Formula; Space group; Case; experimental value; Method; Mean lattice thermal conductivity at 300 K by the Boltzmann equation in a learned potential [W/(m K)]; Lattice thermal conductivity in its best direction at 300 K by the Boltzmann equation in a learned potential [W/(m K)]; Lattice thermal conductivity in its worst direction at 300 K by the Boltzmann equation in a learned potential [W/(m K)]; Ratio of the best direction's lattice thermal conductivity to the worst's at 300 K by the Boltzmann equation in a learned potential; Mean lattice thermal conductivity with one isotope of each element at 300 K by the Boltzmann equation in a learned potential [W/(m K)]; Mean width of the phonons, as a share of their frequency, at 300 K by the Boltzmann equation in a learned potential [%]
LiGaO2; I-42d, #122; temperature: 300; LiGaO2 (Pna21): thermal conductivity = 17 W/(m K) (single crystal, 295 K, 3-omega); Boltzmann equation in PET-MAD, on a structure that the potential relaxed and DFT didn't; 21.11; 26.28; 18.52; 1.42; 21.61; 0.90